monoclinic CdCu2GeSTe3 (Cm) by r²SCAN+D3(BJ) => volume per atom 25.7 A^3/atom
cubic MgZrIrIn intermetallic (F-43m) by r2SCAN => volume per atom 17.9 A^3/atom
tetragonal Cr3Sr2As2O2 (I-4m2), (001) plane strained biaxially by -2% by HSE06 => volume per atom 17.1 A^3/atom
orthorhombic GePtO4 (Cmmm) by MACE-MPA-0 (machine-learned potential) => volume per atom 10.7 A^3/atom
orthorhombic titanium monoselenide (Pnma) by PET-OMat-S (machine-learned potential) => volume per atom 17.6 A^3/atom; vs observed: volume 17.56 Å³/atom (diffraction)
rhombohedral scandium iodide (R-3) by LDA => volume per atom 34.7 A^3/atom
tetragonal BaCa4Co2N4 (barium calcium cobalt nitride) (P4/ncc) by r2SCAN => volume per atom 19.0 A^3/atom; vs observed: volume 19.33 Å³/atom (295 K, diffraction)
rutile molybdenum dioxide by WC => volume per atom 11.2 A^3/atom; vs observed: volume 11.02 Å³/atom (diffraction)
Hf2Ru4SnGe (R-3m) by r2SCAN => volume per atom 15.7 A^3/atom
spinel zinc gallate by r2SCAN => volume per atom 10.3 A^3/atom
tetragonal Ag3CrS4 (silver chromium sulfide) (I-42m) by r2SCAN => volume per atom 21.8 A^3/atom
BaAg2SbAs (P4/nmm) by r²SCAN+rVV10 => volume per atom 25.0 A^3/atom
tetragonal NdNi2Ge2 (neodymium nickel germanide) (I4/mmm) by r2SCAN => volume per atom 16.7 A^3/atom
SrCu2Ga3 (P6/mmm) by r2SCAN => volume per atom 17.5 A^3/atom
monoclinic Bi3AsSe3 (P2_1/m) by r²SCAN+rVV10 => volume per atom 29.7 A^3/atom
ScAg2Sn (Cmcm) by r2SCAN => volume per atom 20.5 A^3/atom
triclinic Cd2Mg2SeS3 (P1) by PET-MAD-S 1.6 (machine-learned potential) => volume per atom 24.1 A^3/atom
cubic La3ThH8 (lanthanum thorium hydride) (Pm-3m) by r2SCAN => volume per atom 14.7 A^3/atom
MnFe6Co (R-3m) by r2SCAN => volume per atom 12.0 A^3/atom
rhombohedral Co2Fe3CrP6O24 (R3) by r²SCAN+U => volume per atom 11.9 A^3/atom
tetragonal Nb6ON5 (I4/mmm) by PBEsol => volume per atom 12.5 A^3/atom
Al2PSb (P3m1), at 4 GPa by GAM => volume per atom 23.7 A^3/atom
hexagonal YGa3N4 (yttrium gallium nitride) (P6_3/mmc) by r2SCAN => volume per atom 12.7 A^3/atom
triclinic AlSeH (P1) by rVV10 => volume per atom 21.6 A^3/atom
hexagonal Mg3In5Ga3 intermetallic (P-62m) by r2SCAN => volume per atom 23.0 A^3/atom
AuPd2In (P4/mmm) by r2SCAN => volume per atom 16.6 A^3/atom
monoclinic KLiPuCl5 (potassium lithium plutonium chloride) (C2/c) by r²SCAN+rVV10 => volume per atom 29.0 A^3/atom
orthorhombic Sn4PbHgTeSSe4 (Cmmm) by r2SCAN => volume per atom 27.5 A^3/atom
hexagonal Ti3Ir2Au3 intermetallic (P-62m) by r2SCAN => volume per atom 16.3 A^3/atom
VCoGe2 (P4/nmm), +0.5% biaxial strain in the (001) plane by HSE06 => volume per atom 13.3 A^3/atom
orthorhombic LaRh intermetallic (Cmcm) by HSE06 => volume per atom 23.5 A^3/atom
tetragonal VMoPt4 intermetallic (P4/mmm) by r2SCAN => volume per atom 14.9 A^3/atom